Na<sub>3</sub>Ce<sub>2</sub>NpTe<sub>6</sub> (space group C2/m) | r²SCAN+rVV10 | average electron effective mass 2.90 m₀
TiW<sub>4</sub> (space group C2/m) | r2SCAN (remark: the magnetic order is undecided) | net magnetization 0.0 Bohr magnetons per atom
ScCoIn (space group Cmcm) | r²SCAN + spin-orbit coupling | MCA constant 0.23 MJ/m³ | E<sub>MAE</sub> 0.076 meV per magnetic atom | magnetocrystalline anisotropy field μ₀H_A 2.2 T | κ (magnetic hardness) 2.07 | theoretical (BH)_max 13 kJ/m³ | spin-only magnetisation 0.26 T
CaZnHf<sub>2</sub>N<sub>4</sub> (space group Cmcm), Sc dopant on a Ca site, substitution level 1/4 | HSE06 | theoretical maximum gap around the Fermi energy 1.151 eV | theoretical highest occupied to lowest unoccupied eigenvalue gap 0.000 eV
VCo<sub>2</sub>NiSi<sub>5</sub> (space group P3m1), (11-20) slab, 7.5 Å thick film | r2SCAN | work function Φ 4.8 eV
Al<sub>3</sub>NPAs (space group P3m1), -1% strain applied along the [1-100] axis | PBEsol | softest optical mode frequency at q = 0 (negative if unstable) 46.64 cm^-1
Pb3CdSe4 (space group I4/mmm), at 6 GPa | GFN1-xTB (tight binding) | volume 24 Å^3/atom
hexagonal GaN, Be dopant on a Ga site next to a Ge dopant on a Ga site | r2SCAN | pair binding energy (Be<sub>Ga</sub><sup>-</sup> + Ge<sub>Ga</sub><sup>+</sup> -> (Be<sub>Ga</sub>–Ge<sub>Ga</sub>)<sup>0</sup>, energy cost of separating the pair) 0.49 eV
ScMgHfAg (space group P4mm) | r2SCAN | imaginary part of the interband dielectric function at 3 eV 9.4 | imaginary part of the interband dielectric function at 5 eV 4.2
Tm<sub>5</sub>Ir<sub>4</sub>Ge<sub>10</sub> (space group P4/mbm) | r2SCAN | bulk modulus K 132 GPa
Ir<sub>4</sub>In<sub>3</sub>Pb<sub>3</sub> (space group P2/m), m/n superlattice, m = 1, n = 1 | HSE06 | electronic density of states near the Fermi level (within about 0.4 eV) 0.332 states/eV per atom
LaAgSnTe3 (space group P21/m) | r²SCAN + spin-orbit coupling (remark: The undoped crystal's own electrons and holes change the coefficient by 10 μV/K or more up to 10¹⁸ per cm³ at 900 K, and the second set's often at heavier doping and lower temperature too. Those values hang on the gap, and on giving electrons and holes the same relaxation time. r2SCAN usually makes a gap too narrow. HSE06 gives these bands a gap of 1.11 eV) | Seebeck coefficient S of the undoped material in its most conductive direction at 600 K 402 uV/K | Seebeck coefficient S of the undoped material in its most conductive direction at 900 K 223 uV/K | 600 K undoped thermopower along the axis of second-highest σ 490 uV/K | 900 K undoped thermopower along the axis of second-highest σ 329 uV/K | Seebeck coefficient S of the undoped material at 600 K along the principal axis of lowest conductivity -150 uV/K
Y<sub>3</sub>C<sub>2</sub>Cl<sub>2</sub> (space group R-3m), spin-orbit: if heavy | r²SCAN with the coupling to phonons | Sommerfeld coefficient γ (r2SCAN, SOC-corrected where applicable) 7.01 mJ/(mol K²)
3R-WS<sub>2</sub> (space group R3m) | HSE06 | theoretical E<sub>g</sub> 1.6 eV [lab value: optical gap 2.07 eV (3R)]
rhombohedral DyOF, interstitial Dy | DD-RSH-CAM (remark: 4f levels left out) | (0/-) defect level above the top of the valence band 7.32 eV | (0/-) defect level below the bottom of the conduction band 1.17 eV
Ca<sub>2</sub>ZnN<sub>2</sub>(001) (I4/mmm) on ZnSe(100) (F-43m) | r²SCAN+rVV10 | interface separation energy 1.09 J m-2 | minimum atom–atom distance between film and substrate 1.93 Å | interface dipole Δ -2.52 eV
GaS (space group R3m) | r²SCAN+rVV10 | one-dimensional rms displacement of Ga atoms at 298 K 0.100 Å | one-dimensional rms displacement of S atoms at 298 K 0.098 Å
Rh (space group Fm-3m) | r²SCAN0 | volume 13 Å^3/atom [lab value: volume 13.75 Å³/atom (diffraction)]
Ti<sub>2</sub>AlN(0001) (P6<sub>3</sub>/mmc) on ScPd<sub>3</sub>(100) (Pm-3m) | r²SCAN+rVV10 | interface separation energy 4.69 J m-2 | minimum atom–atom distance between film and substrate 2.37 Å | work function of Ti<sub>2</sub>AlN minus that of ScPd<sub>3</sub> 0.15 eV
HfSiS (space group P4/nmm) | r2SCAN | imaginary part of the interband dielectric function at 0.5 eV 51 | imaginary part of the interband dielectric function at 0.75 eV 10 | imaginary part of the interband dielectric function at 1 eV 6.5 | imaginary part of the interband dielectric function at 1.25 eV 7.3 | imaginary part of the interband dielectric function at 1.5 eV 12 | imaginary part of the interband dielectric function at 2 eV 12
ScTi2Pt9 (space group P4/mmm) | r2SCAN | CIELAB lightness L* 83 | CIELAB red-green coordinate a* -3 | b* 0.00 | CIELAB chroma C* 3
Ca<sub>2</sub>GeSiN<sub>4</sub> (space group I-4), Ho dopant on a Ca site, 2a site (0, 0, 0), in equilibrium with the host's decomposition products | r²SCAN with HSE06 band edges (remark: further charges may be stable) | energy of defect formation with the Fermi level at the gap centre 1.07 eV
Sr<sub>9</sub>Cu<sub>2</sub>Zn<sub>4</sub>O<sub>14</sub> (space group C2/m), O vacancy, 4i site at (0.08, 0, 0.59), under the growth conditions most favorable for the defect | r²SCAN with HSE06 band edges | energy of defect formation with the Fermi level at the gap centre 2.31 eV
LiScSn2O6 (space group R3), +2.4% uniaxial strain along [0001], other dimensions held | PBEsol | softest optical mode frequency at q = 0 (negative if unstable) 150.4 cm^-1